Calculated properties

When Hf on Ge's site next to a vacancy of Ge in alpha-quartz GeO2 (space group P3121) is calculated with HSE06 (remark: Hf_Ge–v_Ge(-4) may not be converged; shallow levels aren't counted), the lowest stable charge is -4 e.
When MgV2Br6 (space group C2/m) is calculated with r2SCAN+U+rVV10, the mean Bader charge (Mg) is 1.71 e, the mean Bader charge (V) is 1.34 e and the mean Bader charge (Br) is -0.73 e.
We ran r²SCAN on NiVZn (space group I4mm, #107) and found that its absorption of a small sphere in water (400 to 700 nm) is 12 μm²/μm³ and its absorption of a small sphere in water (700 to 1350 nm) is 5.0 μm²/μm³.
We ran r2SCAN+U on nickel tantalate (space group Pbcn, #60) and found that its sizes of spin moments (with spin-orbit coupling, Ni) is 1.71 μB and its net spin moment (with spin-orbit coupling) is 2.00 μB per formula unit.
We ran r²SCAN on AlAuZr (space group Amm2, #38) and found that its density is 9.450 g/cm³ and its mean distance from Zr to its 14 nearest neighbours is 3.065 Å.
We ran r²SCAN on Nb2O12Y5 (space group C2/m, #12) and found that its vibrational free energy (50 K) is 62 meV/atom, its vibrational free energy (100 K) is 61 meV/atom, its vibrational free energy (200 K) is 52 meV/atom, its vibrational free energy (298 K) is 36 meV/atom, its vibrational free energy (600 K) is -52 meV/atom and its vibrational free energy (1000 K) is -223 meV/atom.
When P42/mnm GeO2(100) on Fm-3m Li2Se(110) is calculated with r2SCAN+rVV10, the work of separation is 1.15 J/m², the shortest distance across is 1.83 Å and the interface dipole is 2.15 eV.
We ran r2SCAN+rVV10 with HSE06 band edges on F-43m InP(110) on P63mc InN(11-20) and found that its valence offset (film less substrate) is 0.85 eV and its conduction offset (film less substrate) is 1.55 eV.
Experimentally, Al (Fm-3m) has a longitudinal speed of sound of 6300 m/s, or 6.3 km/s (mean value), a transverse speed of sound of 3000 m/s, or 3 km/s (approximate, rounded value) and a mean speed of sound of 3.42 km/s (Debye average of CRC Handbook measured speeds). Experimentally, Al (phase not stated) has a Debye temperature of 390 K (100 to 300 K, calorimetric, chosen to fit specific heat at 100-300 K). When aluminium (space group R-3m, #166) is calculated with r²SCAN (remark: metallic, and in good metals electrons carry most of the heat), the bulk over shear modulus is 2.63, the longitudinal sound speed is 6.97 km/s, the transverse sound speed is 3.50 km/s, the mean sound speed is 3.92 km/s, the Debye temperature is 463 K and the minimum lattice thermal conductivity is 1.2 W/(m K).
We ran r2SCAN+rVV10 on K4MnSc3Te8 (space group R-3m, #166) and found that its spin polarisation of current is 86 %.
We ran r2SCAN+rVV10 shifted to the HSE06 gap on C22H18CuN10O14S4 (space group P-1, #2) and found that its theoretical onset above band gap is 0.32 eV, its onset of direct absorption at 10 per μm is 3.56 eV, its direct absorption at 589 nm is 0.00 per μm and its efficiency of an ideal solar cell 0.5 μm thick by direct absorption is 6.0 %.
We ran r²SCAN on Al2Cu9Ga (space group P4/mmm, #123) and found that its states at the Fermi level per eV per atom of its element (Cu 3d) is 0.097, its states at the Fermi level per eV per atom of its element (Ga 4s) is 0.071, its states at the Fermi level per eV per atom of its element (Ga 4p) is 0.53 and its states at the Fermi level per eV per atom of its element (Al 3p) is 0.49.
We ran r²SCAN on manganese thiochromite (space group C2/m, #12) and found that its formation energy is -1.08 eV/atom.
When CsVCl6 (space group C2/m) is calculated with PBEsol, the lattice constant a is 10.39 Å, the lattice constant b is 6.883 Å, the lattice constant c is 8.159 Å, the density is 2.773 g/cm³, the mean distance to the nearest neighbour is 2.412 Å and the β of the conventional cell is 125.5 °.
We ran r²SCAN on MoO6PdRu (space group Pc, #7) and found that its density is 6.43 g/cm³, its energy above competing phases is 67 meV/atom, its cohesive energy is 5.06 eV/atom and its states at Fermi level is 0.19 per eV per atom.
When Al12La4Rh (space group Im-3m, #229) is calculated with r²SCAN, the absorption of a small sphere in water (400 to 700 nm) is 12 μm²/μm³ and the absorption of a small sphere in water (700 to 1350 nm) is 4.3 μm²/μm³.
We ran r2SCAN+rVV10 with HSE06 band edges on orthorhombic BaAg2(011)/monoclinic La2SiO5(10-1) (remark: this method failed a lab check: a barrier's change between two metals on one substrate) and found that its electron barrier is 1.86 eV and its hole barrier is 4.38 eV.
We ran r²SCAN on La2GeSi3 (space group Imm2) and found that its volume is 22.4 Å³/atom.
We ran PBE0 on In5GaP6 (space group C222) and found that its theoretical smallest direct gap is 2.115 eV.
We ran r²SCAN on a (152)-oriented surface of Ni5Sc3Sn5Zr2 (space group Imm2, #44) (spin-restricted) and found that its surface energy is 1.59 J/m2.
Experimentally, TiO2 (rutile, P42/mnm) has a density of 4245 kg/m³ (calculated from lattice parameters). When TiO2 (space group P63/mmc) is calculated with PBEsol, the lattice constant a is 5.903 Å, the lattice constant c is 9.622 Å, the density is 1.827 g/cm³, the mean distance to the nearest neighbour is 1.806 Å, the shortest distance from O to its first shell of neighbours is 1.806 Å and the longest distance from O to its first shell of neighbours is 1.806 Å.
When RbAg2VS4 (space group Ama2) is calculated with r2SCAN+rVV10, the energy above hull is 13 meV/atom, the cohesive energy is 3.84 eV/atom and the density is 3.93 g/cm³.
When Pt2Ti2Y (space group I4/mmm, #139) is calculated with r²SCAN, the interband ε2 (3 eV) is 9.0 and the interband ε2 (5 eV) is 11.
We ran r2SCAN+rVV10 on Cd(BF4)I (space group C2/m) and found that its mean Bader basin volume (Cd) is 18.5 Å³, its mean Bader basin volume (B) is 1.0 Å³, its mean Bader basin volume (I) is 47.7 Å³ and its mean Bader basin volume (F) is 15.4 Å³.